Experimental results

[experimental] C7H6N2S (P21/m, Z = 2, 294 K, diffraction): unit cell volume = 349 Å³
[experimental] Na2ThF6 (β2, hexagonal, P321, 9 atoms per cell): unit cell volume = 118 Å³
[experimental] Mn5P4H10O20 (C2/c, 156 atoms per cell, 298 K, diffraction): unit cell volume = 1520 Å³
[experimental] Cs2PbI2Cl2 (K2NiF4 type, I4/mmm, 14 atoms per cell, single crystal, 293 K, single-crystal XRD): unit cell volume = 600 Å³